{"formula": "Y2BiO2", "sg": "I4/mmm", "xc": "HSE12s", "cell volume per atom [Å^3/atom]": 20.0}
{"formula": "BaGaAl", "sg": "C2", "xc": "DFT-r2SCAN", "cell volume per atom [Å^3/atom]": 29.4}
{"formula": "TiW3N4", "sg": "Imm2", "xc": "DFT-PBEsol", "cell volume per atom [Å^3/atom]": 9.9}
{"formula": "Yb2ZnS4", "sg": "Pnma", "xc": "DFT-r2SCAN", "cell volume per atom [Å^3/atom]": 23.2}
{"formula": "Ba2NF", "sg": "R-3m", "case": "+1.6% biaxial strain in the (0001) plane", "xc": "vdW-DF2", "cell volume per atom [Å^3/atom]": 25.0}
{"formula": "PdNiK4S4", "sg": "C2/m, #12", "case": "ε_biax = -1.2% in the (001) plane", "xc": "DFT-PBEsol", "cell volume per atom [Å^3/atom]": 22.5}
{"formula": "α-Mn3O4", "xc": "r2SCAN0", "cell volume per atom [Å^3/atom]": 11.1, "lab value": "volume = 11.21 Å³/atom (diffraction)"}
{"formula": "GeSe", "sg": "R-3m, #166", "xc": "r2SCAN+D4", "cell volume per atom [Å^3/atom]": 24.0, "lab value": "GeSe (Pnma): volume = 22.57 Å³/atom (diffraction)"}